crystal	space group	case	functional	remark	highest Γ-point phonon frequency [cm-1]	measured
GeIr6Si	I-42m	+1.5% uniaxial strain parallel to [001]	HSE06 hybrid DFT	without LO-TO splitting	399	-
BaCa2O6Se	R-3	+2% biaxial (0001) strain at constant perpendicular cell length	PET-OMat-S (machine-learned potential)	without LO-TO splitting	603	-
BaCaF2	R-3m	-0.8% uniaxial strain parallel to [11-20]	DFT (PBEsol)	without LO-TO splitting	310	-
AgScSe2	I-42d	on the lattice of AgInSe2	DFT (PBEsol)	without LO-TO splitting	267	-
Ge3SeTe2	Pmmn	-	r²SCAN+rVV10	has imaginary modes; without LO-TO splitting	174	-
chalcopyrite As2MgSi	-	biaxial ε∥ = -3%, (001) plane	r2SCAN meta-GGA	without LO-TO splitting	402	-
GeHf2O8Sn	Cmmm	-	DFT (PBEsol)	without LO-TO splitting	781	-
CsFeCl3·2H2O	Pcca	-	r²SCAN+U	has imaginary modes; without LO-TO splitting	3554	-
InO8ScW2	P-3m1	under an applied pressure of 2 GPa	DFT (PBEsol)	without LO-TO splitting	1010	-
Cu2S3Si	Cmc21	-	r2SCAN meta-GGA	without LO-TO splitting	553	-
GaMnNb	P63/mmc	-	MACE-MPA-0 (machine-learned potential)	without LO-TO splitting	225	-
BaRaSe2	R-3m	-	r2SCAN meta-GGA	without LO-TO splitting	134	-
Be2Se4TeZn3	R3m	biaxial ε∥ = -2%, (11-20) plane	r2SCAN meta-GGA	without LO-TO splitting	557	-
PdAgSn2	P-3m1	-	MACE-MPA-0 (machine-learned potential)	without LO-TO splitting	174	-
As4Ga2In3Sb	R3m	-	MACE-MPA-0 (machine-learned potential)	without LO-TO splitting	236	-
MnFeCoSn	Pmmm	-	HSE06 hybrid DFT	doubtful: it relaxed to a cell whose proportions differ from the given one's by over 8%; without LO-TO splitting	247	-
Ba3PtAl10O20	C2/m	-	r2SCAN meta-GGA	without LO-TO splitting	939	-
LiYNiSi	F-43m	-	DFT-LDA	without LO-TO splitting	410	-
MoSe8TiW2	P3m1	-	r²SCAN+rVV10	without LO-TO splitting	351	-
NiSiTe	Pca21	-	r2SCAN meta-GGA	without LO-TO splitting	332	-
CoCuGaO4	Imma	-	r²SCAN+U	without LO-TO splitting	669	-
β-O2Pb	-	biaxial ε∥ = -1.2%, (100) plane	r2SCAN meta-GGA	without LO-TO splitting	643	unstrained O2Pb (P42/mnm): highest zone-centre phonon = 653 cm⁻¹ (Raman)
TaAu2	Cmmm	-	SevenNet-0 (machine-learned potential)	without LO-TO splitting	147	-
tavorite-type Fe(SO4)(OH)	C2/c	-	r²SCAN+U	has imaginary modes; without LO-TO splitting	3684	-